crystal	symmetry	case	method	remark	result	experiment
WGe2	I4/mmm	-	r2SCAN meta-GGA	-	ħΩ_p 2.8 eV; r.m.s. band velocity at the Fermi level 0.52 ×10⁶ m/s; electronic density of states N(EF) for both spin directions 0.17 per eV per atom; electron-phonon interaction constant λel-ph 0.20; transport EPC parameter 0.20; phonon energy at 50% of the integrated transport EPC strength λtr 18 meV	-
MgLa2Co2	Immm, No. 71	(010) slab, 5.7 Å film	AM05	doubtful: it includes the strain energy of another functional's geometry	surface energy σ 1.08 J/m²	-
lanthanum fluorosulfide	P6_3/mmc, No. 194	-	DFT (PBEsol)	-	mean atomic volume 18.9 Å^3/atom	LaSF (P4/nmm): volume = 18.96 Å³/atom (diffraction)
K2BaThSe4	P2/m, No. 10	-	r2SCAN+rVV10	-	zz component of the Ba electric-field-gradient tensor in its principal axis system 7.05 ×10²¹ V/m²; EFG asymmetry parameter η at the Ba site 0.87; magnitude of the Ba quadrupole coupling constant 40.2 MHz; Ba NQR frequency ν_NQR (highest line) 22.5 MHz; zz component of the Th electric-field-gradient tensor in its principal axis system -18.6 ×10²¹ V/m²; EFG asymmetry parameter η at the Th site 0.97	-
pyrochlore yttrium ruthenate	-	-	r2SCAN meta-GGA	-	wavenumber shift per unit pressure of the highest-lying mode 5.0 cm-1/GPa; −∂ln ν/∂ln V for the topmost phonon mode 1.50; lowest mode gamma of vibrations at 50 cm-1 or higher 0.46; incompressibility 208 GPa	-
Ca2LaRh	Cmcm	-	r2SCAN meta-GGA	-	5d orbital population per La atom (occupied states) 2.4; band center ε_5d − EF of occupied La states -1.69 eV; 4f orbital population per La atom (occupied states) 0.2; band center ε_4f − EF of occupied La states -2.17 eV; 4d orbital population per Rh atom (occupied states) 8.6; band center ε_4d − EF of occupied Rh states -2.45 eV	-
AcSb	Fm-3m, No. 225	(100) slab	r2SCAN+rVV10	-	surface energy σ 0.64 J/m²	-
chalcopyrite lithium aluminum telluride	-	(101) slab	r2SCAN+rVV10	-	surface energy σ 0.50 J/m²	-
β-gallium(II) sulfide	P6_3/mmc, No. 194	at 1 GPa	TASK	-	theoretical minimum direct energy gap 3.103 eV	GaS (P63/mmc) at ambient pressure: smallest direct gap = 3.05 eV
TaNbRu3	Cmcm, No. 63	-	r2SCAN meta-GGA	-	lowest zone-center optical phonon frequency (negative if imaginary) 68.10 cm^-1	-
Hf8Fe3Ni	P422, No. 89	-	optB88-vdW	-	DOS within ~0.4 eV of EF 1.011 states/eV per atom	-
AgAuZn6	P-6m2, No. 187	-	r2SCAN meta-GGA	-	free-carrier plasma frequency 8.42 eV; root-mean-square Fermi velocity 13.9 ×10⁵ m/s; ρ0λ product 9.82 ×10⁻¹⁶ Ω m²; minimum plasma frequency 8.34 eV; highest plasma frequency ωp in any direction 8.59 eV; product of bulk resistivity and mean free path (ρ0λ) along the optimal axis 9.35 ×10⁻¹⁶ Ω m²	-
silicon pyrophosphate	P6_3/m, No. 176	point defect V(P)⁰, P-rich	r2SCAN meta-GGA	-	formation enthalpy 12.26 eV	-
K3Ca3IO8	R-3m, No. 166	-	r2SCAN meta-GGA	-	distance to the convex hull 41 meV/atom; E_coh 4.20 eV/atom; calculated density 3.24 g/cc; ΔEf with SOC -2.008 eV/atom	-
Ca3Cu2	P4/mbm, No. 127	point defect Pt(Cu), 1 in 12	DFT (PBEsol)	-	ΔE_sub -1.95 eV	-
CsK2B4PO10	P-1, No. 2	-	r2SCAN meta-GGA	-	mean Bader charge on cesium atoms 0.90 e; mean Bader charge on potassium atoms 0.88 e; mean Bader charge on boron atoms 2.43 e; mean Bader charge on phosphorus atoms 3.85 e; mean Bader charge on oxygen atoms -1.63 e	-
LaNi2Si	Cmcm	-	r2SCAN meta-GGA	-	ratio of absorption cross-section to particle volume for a small sphere suspended in water at wavelengths of 400 to 700 nm 19 μm²/μm³; ratio of absorption cross-section to particle volume for a small sphere suspended in water at wavelengths of 700 to 1350 nm 6.3 μm²/μm³	-
Na2Cu2NpTe4	P-1, No. 2	-	r2SCAN+rVV10	-	total magnetic moment per atom 0.00 μ_B/atom	-
AgCu2TaTe4	P-42m, No. 111	temperature: 600, bands: hse06, carriers: electrons, doping: 19	strained cells' levels (r2SCAN, without spin-orbit coupling)	-	deformation potential Ξ of the conduction band 1.8 eV	-
YFI2	P6_3/mmc, No. 194	-	vdW-DF3-opt1	-	conduction-band effective mass 0.71 m_e	-
thallium(I) arsenate	P6_3, No. 173	(11-20) slab, Tl-terminated, with TlO beneath	r2SCAN meta-GGA	-	displacement of surface thallium atoms away from the middle of the slab -0.11 angstrom	-
Ba2Cd2O2TeS	P3m1, No. 156	-	r2SCAN+rVV10	-	mean Bader charge on barium atoms 1.51 e; mean Bader charge on cadmium atoms 0.82 e; mean Bader charge on oxygen atoms -1.36 e; mean Bader charge on tellurium atoms -0.85 e; mean Bader charge on sulfur atoms -1.11 e	-
lutetium tantalate	I4_1/a, No. 88	point defect H(i)	DD-RSH-CAM	-	trap level Et − Ev (+1/-1) 4.94 eV; trap depth Ec − Et (+1/-1) 2.30 eV	-
V2B3(010) (Cmcm)/MgO(100) (Fm-3m) interface, coincidence cell 2	-	-	r2SCAN+rVV10	this method failed a lab check: work of separation	ideal work of separation (W_sep) 0.828 J/m²	-